Simulation summary

At the r²SCAN level, Cu2O (021) (Cmcm) (outermost layer a half layer of Cu, subsurface Cu and O) shows a surface formation energy of 0.4 J/m^2.
According to GFN1-xTB (tight binding), β-Si3N4 (-1.5% axial strain in the [11-20] direction) has a V/N of 11 Å³ per atom. In the lab, unstrained Si3N4 (P63/m) shows a volume of 10.42 Å³/atom (diffraction).
According to r²SCAN, α-YC2 (remark: metallic, and in good metals electrons carry most of the heat) has a Wiedemann–Franz electronic thermal conductivity at 300 K of 51 W/m·K, a K/G of 2.55, a longitudinal sound velocity v_L of 6.37 km/s, a shear wave velocity of 3.23 km/s, an average sound speed v_avg of 3.62 km/s, a θ_D of 448 K and a theoretical minimum κ_L of 1.2 W/m·K.
At the r2SCAN+DMFT at 600 K with a fixed double counting, paramagnetic level, hexagonal Mn3Sn (P6_3/mmc) (double counting: fixed, kelvin: 600) shows a paramagnetic DMFT band gap of 0.0 eV, a maximum persistent local moment μ_loc (one Cartesian component, paramagnetic DMFT) of 3.30 Bohr magnetons and a largest unscreened (instantaneous) local moment along one axis within DMFT of 3.54 Bohr magnetons. Experimentally, Mn3Sn (P63/mmc) has a band gap of 0 eV (a metal, no gap).
At the HSE06 level, InGaAlP3 (P3m1) (+0.5% biaxial strain in the (0001) plane) shows a calculated minimum direct energy gap of 1.948 eV.
At the QSGW level, SrPb2Te3 (Immm) shows a calculated band gap of 1.9 eV.
According to r²SCAN, SrSbF5 (Pbcm) has an electron Fröhlich parameter α_e of 4.19, a polaronic binding energy of a conduction electron of 206 meV, an electron polaron effective mass of 2.0 m₀, a Fröhlich electron-phonon coupling parameter for holes of 9.23 and an average longitudinal optical (LO) phonon energy of 46 meV.
According to r²SCAN, titanite-type CaAlSiO4F has a ΔH_f of -3.4 eV atom⁻¹. When it is measured, the formation enthalpy is -2733 kJ/mol (298.15 K, thermodynamic retrieval using the calorimetric entropy).
According to HSE06, MnF5 (021) (P2_1) (outermost layer F, subsurface a half layer of F, F, F (out of MnF), a half layer of F, Mn, a half layer of F, F, MnF3 (out of MnF4) and F, from the bulk band edges) (remark: The electron affinity lies outside the usual range, so it may be wrong) has a surface ionization energy of 11.4 eV.
According to r2SCAN+rVV10, Ag2CdI4 (I-42m) has an electric field gradient (EFG) V_zz at silver nuclei of -0.80 ×10²¹ V/m², an Ag quadrupolar asymmetry parameter η_Q of 0.00, an electric field gradient (EFG) V_zz at cadmium nuclei of 2.36 ×10²¹ V/m², a Cd quadrupolar asymmetry parameter η_Q of 0.00, an electric field gradient (EFG) V_zz at iodine nuclei of -21.8 ×10²¹ V/m² and an I quadrupolar asymmetry parameter η_Q of 0.98.
At the r²SCAN level, Y3PtAl3Ge2 (P-62m) shows a resistivity × MFP, worst axis of 28.2 ×10⁻¹⁶ Ω m².
According to r²SCAN, the (11-20) surface of Ni2Au3CuSn6 (P-31m) (10.7 Å film) has a surface formation energy of 0.9 J/m^2.
At the HSE06 level, V2O5 (P4_2/mbc) shows a calculated band gap of 2.7 eV. In experiments on V2O5 (Pmmn), the band gap is 2.24 eV (single crystal, semiconducting state).
According to r2SCAN+rVV10, amorphous Zr50Bi40Nb10 oxide (remark: a learned potential made the glass) has a 300 K min. thermal conductivity (Cahill-Pohl) of 0.75 W/m·K, a high-T Cahill-Watson-Pohl minimum thermal conductivity of 0.81 W/m·K, a longitudinal sound velocity of 4.17 km/s and a transverse sound velocity of 2.23 km/s.
At the r2SCAN with HSE06 band edges level, La on Sn's site in La2SnS5 (Pbam) (remark: further charges may be stable) shows a transition level ε(1−/0) measured from the VBM of 0.27 eV and a transition level ε(1−/0) measured down from the CBM of 0.32 eV.
At the r²SCAN level, SrY3In4 (P4/mmm) shows a Re ε_r at 633 nm wavelength of -0.38 and an ε″(633 nm) of 27.
According to HSE06 with spin–orbit coupling, altaite (PbTe) has a conduction-band density-of-states effective mass of 0.15 m₀, an effective DOS N_c (T = 300 K) of 1.4e+18 cm^-3, an effective mass of holes of 0.069 m₀, a density of states effective mass of holes of 0.20 m₀ and an effective density of states at the valence band edge at 300 K of 2.3e+18 cm^-3. Experimentally, it has a hole mass of 0.2 m_e (halite, 300 K).
According to HSE06 with spin–orbit coupling, Ba2Cu2HfSe5 (C2/m) has an electrical conductivity per relaxation time σ/τ of the undoped material in its most conductive direction at 600 K of 0.010 ×10¹⁸ per Ω m s and an electrical conductivity per relaxation time σ/τ of the undoped material in its most conductive direction at 900 K of 0.18 ×10¹⁸ per Ω m s.
According to r2SCAN+U, Bi3V16O32 (P1) has a K/G of 2.35, a longitudinal sound velocity v_L of 6.53 km/s, a shear wave velocity of 3.40 km/s, an average sound speed v_avg of 3.81 km/s, a θ_D of 503 K and a theoretical minimum κ_L of 1.5 W/m·K.
At the r²SCAN level, MAX-phase Cr2GaN shows an imaginary part of the dielectric constant due to interband transitions at 0.5 eV of 17, an imaginary part of the dielectric constant due to interband transitions at 0.75 eV of 27, an imaginary part of the dielectric constant due to interband transitions at 1 eV of 26, an imaginary part of the dielectric constant due to interband transitions at 1.25 eV of 20, an imaginary part of the dielectric constant due to interband transitions at 1.5 eV of 25 and an imaginary part of the dielectric constant due to interband transitions at 2 eV of 20.
At the r²SCAN level, YZr3 (P6_3/mmc) shows an imaginary part of the dielectric constant due to interband transitions at 0.5 eV of 68, an imaginary part of the dielectric constant due to interband transitions at 0.75 eV of 54, an imaginary part of the dielectric constant due to interband transitions at 1 eV of 45, an imaginary part of the dielectric constant due to interband transitions at 1.25 eV of 35, an imaginary part of the dielectric constant due to interband transitions at 1.5 eV of 32 and an imaginary part of the dielectric constant due to interband transitions at 2 eV of 26.
According to r²SCAN, Sc4ZnGa3 (Pmm2) has a density of states at the Fermi energy of 0.66 per eV per atom.
At the r2SCAN+U level, spinel CdMn2O4 (T/K = 600) shows a lattice thermal conductivity along the a axis within a single 100 nm grain of 4.7 W/m·K, a b-axis lattice thermal conductivity of a single 100 nm grain of 4.7 W/m·K and a lattice contribution to the thermal conductivity along c within one grain of size 100 nm of 2.0 W/m·K.
According to PET-OMAD-S (machine-learned potential), ZrTi3Ta4Si4 (Amm2) has a Debye temperature from elastic constants of 304.0 K.
At the r2SCAN+D4 level, C6Al2Cl10N2S4 (P-1) (+1% uniaxial strain along [001]) (remark: doubtful) shows a CBM effective mass of 2.21 m₀.
At the r²SCAN level, CaMgPd5P2 (P4/mmm) shows a B_0 of 136 GPa.
At the SCAN+rVV10 level, CaMnAsH (P4/nmm) (remark: doubtful: it includes the strain energy of another functional's geometry) shows a ΔH_f of -0.7 eV atom⁻¹.
At the r2SCAN+rVV10 and r2SCAN level, Cd2P2Se6 (R-3) shows an electron Fröhlich parameter α_e of 0.707, a polaronic binding energy of a conduction electron of 13 meV and an electron polaron effective mass of 0.24 m₀.
At the PET-MAD-S 1.6 (machine-learned potential) level, BaSnTe2 (R-3m) shows a lowest zone-centre optic mode frequency (negative when imaginary) of 41.14 cm⁻¹.
At the r2SCAN+rVV10 level, P-3m1 Ta2C(0001) on R-3m GaGeTe(0001) shows a minimum interfacial distance of 2.75 Å and an interfacial dipole shift of 0.819 eV.
At the r²SCAN level, Er2MnC4 (P-1) shows an avg. Bader vol. (Er) of 14.0 Å^3, an avg. Bader vol. (Mn) of 11.4 Å^3 and an avg. Bader vol. (C) of 12.6 Å^3.
At the r2SCAN with HSE06's shift level, amorphous indium tin germanium zinc oxide (In0.3Sn0.27Ge0.26Zn0.17O1.68) (remark: a learned potential made the glass) shows an index of refraction at 633 nm of 1.994.